Computed values

Calculations on Ba₅YSe₆ (space group C2/m, monoclinic) with r²SCAN+rVV10 yield a ΔE_hull of 26 meV per atom, a cohesive energy (E_coh) of 4.95 eV per atom, a DOS at the Fermi level of 0.23 per eV per atom, a Sommerfeld constant without mass enhancement of 6.5 mJ/(mol K²) and a crystallographic density D_x of 5.19 g/cc.
With r²SCAN+rVV10, we obtain for YIn3Se4 (space group R-3m) a vibrational contribution to the entropy at 50 K of 72.0 J/(mol K), a vibrational contribution to the entropy at 100 K of 166.4 J/(mol K), a vibrational contribution to the entropy at 200 K of 290.4 J/(mol K), a vibrational contribution to the entropy at 298 K of 367.2 J/(mol K), a vibrational contribution to the entropy at 600 K of 504.8 J/(mol K) and a vibrational contribution to the entropy at 1000 K of 606.4 J/(mol K).
With PBEsol+DMFT, we obtain for TiRh₂Ga (space group Fm3̄m, cubic) an electronic specific heat coefficient of 8.208 mJ/(mol K²).
Calculations on Y₅Rh₂Te₂ (space group Cmce, orthorhombic) with r²SCAN+rVV10 yield a ΔE_hull of 16 meV per atom, a cohesive energy (E_coh) of 5.38 eV per atom, a DOS at the Fermi level of 0.47 per eV per atom, a Sommerfeld constant without mass enhancement of 9.99 mJ/(mol K²), a crystallographic density D_x of 6.48 g/cc and a formation energy with SOC of -1.110 eV per atom.
Calculations on triplite manganese(II) phosphate fluoride (Mn2(PO4)F) with r²SCAN+U yield a vibrational contribution to the entropy at 50 K of 10.4 J/(mol K), a vibrational contribution to the entropy at 100 K of 41.6 J/(mol K), a vibrational contribution to the entropy at 200 K of 106.4 J/(mol K), a vibrational contribution to the entropy at 298 K of 159.2 J/(mol K), a vibrational contribution to the entropy at 600 K of 272.8 J/(mol K) and a vibrational contribution to the entropy at 1000 K of 368.0 J/(mol K).
With DFT-r2SCAN, we obtain for ordered CrAs₀.₂₅P₀.₇₅ (space group Pmm2, orthorhombic) a ΔE_hull of 17 meV per atom, a cohesive energy (E_coh) of 3.88 eV per atom, a DOS at the Fermi level of 0.36 per eV per atom, a Sommerfeld constant without mass enhancement of 1.68 mJ/(mol K²) and a crystallographic density D_x of 5.19 g/cc.
With r²SCAN+rVV10, we obtain for SrCuThSe₄ (space group P2₁/m, monoclinic) a ΔE_hull of 13 meV per atom, a cohesive energy (E_coh) of 4.93 eV per atom, a DOS at the Fermi level of 0.08 per eV per atom, a Sommerfeld constant without mass enhancement of 1.26 mJ/(mol K²), a crystallographic density D_x of 6.71 g/cc and a formation energy with SOC of -1.608 eV per atom.
Calculations on ordered CuAlSe₁.₅S₀.₅ (space group C2, monoclinic) with DFT-r2SCAN yield a vibrational contribution to the entropy at 50 K of 14.8 J/(mol K), a vibrational contribution to the entropy at 100 K of 43.6 J/(mol K), a vibrational contribution to the entropy at 200 K of 91.6 J/(mol K), a vibrational contribution to the entropy at 298 K of 126.0 J/(mol K), a vibrational contribution to the entropy at 600 K of 192.4 J/(mol K) and a vibrational contribution to the entropy at 1000 K of 242.4 J/(mol K).
Calculations on tetracobalt nitride (Co₄N) (space group Pm3̄m, cubic) (+3% (111) biaxial strain) with PBEsol+DMFT yield an electronic specific heat coefficient of 140.70 mJ/(mol K²).
Calculations on HfPdAu (space group P4/nmm) with DFT-r2SCAN yield a ΔE_hull of 19 meV per atom, a cohesive energy (E_coh) of 5.42 eV per atom, a DOS at the Fermi level of 0.31 per eV per atom, a Sommerfeld constant without mass enhancement of 2.22 mJ/(mol K²), a crystallographic density D_x of 15.18 g/cc and a formation energy with SOC of -0.806 eV per atom.
With PBEsol+DMFT, we obtain for Mo₂CuRuNi₂Ga₂ (space group C222, orthorhombic) an electronic specific heat coefficient of 19.792 mJ/(mol K²).
With DFT-r2SCAN, we obtain for Hf₂TiO₆ (space group P4₂/mnm, tetragonal) a Cv (T = 50 K) of 26.1 J/(mol K), a Cv (T = 100 K) of 68.4 J/(mol K), a Cv (T = 200 K) of 135.9 J/(mol K), a Cv (T = 298 K) of 171.9 J/(mol K), a Cv (T = 600 K) of 207.9 J/(mol K) and a Cv (T = 1000 K) of 217.8 J/(mol K).
Calculations on dipotassium tetrachloroplatinate (K₂PtCl₄) (space group P4/mmm, tetragonal) with DFT-r2SCAN yield a lowest zone-center optical phonon frequency (negative if imaginary) of 88.81 cm^-1, an average linear thermal expansion coefficient at 300 K of 38.54 ppm/°C, an in-plane (⊥ c) coefficient of linear thermal expansion at 300 K of 28.86 ppm/°C, a CTE ∥ c at 300 K of 57.90 ppm/°C, a Grüneisen γ(300 K) of 1.328 and a C_p at 300 K of 172.62 J/(mol K). In experiments on K2PtCl4 (P4/mmm), the heat capacity is 180.2 J/(mol K) (298 K).
Calculations on σ-Ta2Al (space group P42/mnm) with DFT-r2SCAN yield a ΔE_hull of 0.0 meV per atom, a cohesive energy (E_coh) of 6.80 eV per atom, a DOS at the Fermi level of 0.52 per eV per atom, a Sommerfeld constant without mass enhancement of 3.69 mJ/(mol K²), a crystallographic density D_x of 12.69 g/cc and a formation energy with SOC of -0.307 eV per atom. Experiment gives it a density of 12.774 g/cm³ (X-ray) and a formation enthalpy of -34.2 kJ/mol (298 K, Knudsen effusion mass spectrometry).
Calculations on LiCu₂Si (space group Fm3̄m, cubic) (at 15 gigapascals) with PET-OMAD-S (machine-learned potential) yield a lowest zone-center optical phonon frequency (negative if imaginary) of 175.4 cm^-1, an average linear thermal expansion coefficient at 300 K of 12.08 ppm/°C, a Grüneisen γ(300 K) of 1.898, a C_p at 300 K of 84.68 J/(mol K) and an absolute entropy at 298.15 K of 93.00 J/(mol K).
Calculations on NiPt (space group R3̄m, rhombohedral) (+2.25% (101̄0) biaxial strain) with PBEsol+DMFT yield an electronic specific heat coefficient of 26.08 mJ/(mol K²). Experiment gives unstrained Pt0.5Ni0.5 (alloy, disordered fcc, Fm-3m) a Sommerfeld coefficient of 12.81 mJ/(mol K²) (polycrystal, disordered, low-temperature specific heat).
Calculations on CaLaZn3 (space group Cmcm) with DFT-r2SCAN yield a ΔE_hull of 26 meV per atom, a cohesive energy (E_coh) of 2.40 eV per atom, a DOS at the Fermi level of 0.86 per eV per atom, a Sommerfeld constant without mass enhancement of 10.15 mJ/(mol K²) and a crystallographic density D_x of 5.15 g/cc.
With DFT-r2SCAN, we obtain for lithium hexafluoroarsenate(V) (LiAsF₆) (space group R3̄, rhombohedral) a Cv (T = 50 K) of 29.6 J/(mol K), a Cv (T = 100 K) of 66.4 J/(mol K), a Cv (T = 200 K) of 122.4 J/(mol K), a Cv (T = 298 K) of 153.6 J/(mol K), a Cv (T = 600 K) of 184.8 J/(mol K) and a Cv (T = 1000 K) of 194.4 J/(mol K). Experiment gives LiAsF6 (R-3) a heat capacity of 162.5 J/(mol K) (298.15 K, adiabatic calorimetry).
With PET-OMAD-S (machine-learned potential), we obtain for Ti₂Sn (space group P6₃/mmc, hexagonal) an absolute entropy at 298.15 K of 94.41 J/(mol K).
With PET-OMAD-S (machine-learned potential), we obtain for ordered In₀.₅Al₀.₅Sb (space group P3m1, trigonal) an absolute entropy at 298.15 K of 78.68 J/(mol K).
Calculations on La₃Ta₂N₆ (space group I4/mmm, tetragonal) with DFT-r2SCAN yield a Cv (T = 50 K) of 54 J/(mol K), a Cv (T = 100 K) of 119 J/(mol K), a Cv (T = 200 K) of 188 J/(mol K), a Cv (T = 298 K) of 222 J/(mol K), a Cv (T = 600 K) of 258 J/(mol K) and a Cv (T = 1000 K) of 268 J/(mol K).
Calculations on Mo₂Si₃C₅ (space group Imm2, orthorhombic) with PBEsol+DMFT yield an electronic specific heat coefficient of 11.08 mJ/(mol K²).
With DFT-r2SCAN, we obtain for Cr5Ta3N4 (space group P4mm) a ΔE_hull of 69 meV per atom, a cohesive energy (E_coh) of 5.79 eV per atom, a DOS at the Fermi level of 0.26 per eV per atom, a Sommerfeld constant without mass enhancement of 7.4 mJ/(mol K²), a crystallographic density D_x of 10.84 g/cc and a formation energy with SOC of -0.751 eV per atom.
With r²SCAN+rVV10, we obtain for Ba2Sc2Sb2P (space group I4/mmm) a ΔE_hull of 45 meV per atom, a cohesive energy (E_coh) of 4.46 eV per atom, a DOS at the Fermi level of 0.81 per eV per atom, a Sommerfeld constant without mass enhancement of 13.30 mJ/(mol K²), a crystallographic density D_x of 4.90 g/cc and a formation energy with SOC of -1.313 eV per atom.
With DFT-r2SCAN, we obtain for Ag₅Au₅Ga₂ (space group C2/m, monoclinic) a ΔE_hull of 44 meV per atom, a cohesive energy (E_coh) of 3.17 eV per atom, a DOS at the Fermi level of 0.27 per eV per atom, a Sommerfeld constant without mass enhancement of 7.6 mJ/(mol K²), a crystallographic density D_x of 13.25 g/cc and a formation energy with SOC of -0.078 eV per atom.
Calculations on Ca2MgRh2 (space group C2/m) with PBEsol+DMFT yield an electronic specific heat coefficient of 4.930 mJ/(mol K²).
Calculations on Ni₂Cu₃Au₃ (space group P2/m, monoclinic) (lattice fixed to that of Pt₂Cu₃Au₃) with PBEsol+DMFT yield an electronic specific heat coefficient of 25.000 mJ/(mol K²).
With r²SCAN, harmonic, we obtain for Ce₂AsO₂ (space group P3̄m1, trigonal) a band-edge frequency ratio f_upper/f_lower of the first phononic bandgap calculated with r2SCAN (1 if no gap exists) of 1.09, a r2SCAN ZPE of 38.6 meV per atom and a DFT (r2SCAN) vibrational entropy at T = 298 K of 146.0 J/(mol K).
With DFT-r2SCAN, we obtain for Pd₆InBi (space group P4/mmm, tetragonal) a ΔE_hull of 0.0 meV per atom, a cohesive energy (E_coh) of 4.05 eV per atom, a DOS at the Fermi level of 0.16 per eV per atom, a Sommerfeld constant without mass enhancement of 2.96 mJ/(mol K²), a crystallographic density D_x of 12.07 g/cc and a formation energy with SOC of -0.359 eV per atom.
With PET-OMAD-S (machine-learned potential), we obtain for hexagonal indium mononitride (InN) an average linear thermal expansion coefficient at 300 K of 4.351 ppm/°C, a Grüneisen γ(300 K) of 0.805, a C_p at 300 K of 39.52 J/(mol K) and an absolute entropy at 298.15 K of 47.02 J/(mol K). In the lab, it shows a linear thermal expansion coefficient of 3.8 10⁻⁶/K (wurtzite, 298 K), a heat capacity of 41.7 J/(mol K) (298 K) and a standard entropy of 10.4 cal/(mol K) (298.15 K).
With DFT-r2SCAN, we obtain for Ta₃O₂ (space group Aem2, orthorhombic) a ΔE_hull of 85 meV per atom, a cohesive energy (E_coh) of 7.58 eV per atom, a DOS at the Fermi level of 0.05 per eV per atom, a Sommerfeld constant without mass enhancement of 0.55 mJ/(mol K²), a crystallographic density D_x of 13.42 g/cc and a formation energy with SOC of -1.665 eV per atom.
With PET-OMAD-S (machine-learned potential), we obtain for ordered MgS₀.₅Se₀.₅ (space group R3̄m, rhombohedral) an absolute entropy at 298.15 K of 59.02 J/(mol K).